* SrSnWO6 (P-31c): r2SCAN meta-GGA static dielectric constant 15.8
* Ba3YMnS6 (R-3c), (01-12) surface, ending in half a plane of S over Ba: r2SCAN+rVV10 work function 3.99 eV
* BiZrO4 (P-1), at 300 K: r2SCAN meta-GGA cubic forces at classical thermal displacements percent of harmonic 14, four phonon percent of heat carrying phonons scattering 8, tunnelling percent of conductivity 23
* Hf3SnO8 (I-42m): GGA-PBEsol lowest optical phonon at the zone centre (negative if imaginary) 54.25 cm⁻¹
* Pt3In (I4/mmm): SevenNet-0 (machine-learned potential) (remark: doubtful: it relaxed to a cell whose proportions differ from the given one's by over 8%) volume 16.8 Å³ per atom [lab value: Pt3In (Pm-3m): volume = 15.86 Å³/atom (diffraction)]
* Rb₃CeNb₂O₈ (No. 164): r2SCAN+U electron density of states mass 1.6 m_e, effective density of conduction states at 300 K 5.3e+19 per cm³, distance to the next conduction band of its spin 0.00 eV, distance to the conduction bottom of the other spin 0.08 eV, hole density of states mass 25 m_e, effective density of valence states at 300 K 3.2e+21 per cm³
* Sr2OI2 (Ibam): r2SCAN+rVV10 vibrational free energy (50 K) 25 meV/atom, vibrational free energy (100 K) 18 meV/atom, vibrational free energy (200 K) -10 meV/atom, vibrational free energy (298 K) -48 meV/atom, vibrational free energy (600 K) -210 meV/atom, vibrational free energy (1000 K) -483 meV/atom
* ScMgAu₂Ga₂ (No. 164): r2SCAN meta-GGA mean Bader charge (Sc) 1.59 e, mean Bader charge (Mg) 1.62 e, mean Bader charge (Au) -1.61 e, mean Bader charge (Ga) 0.01 e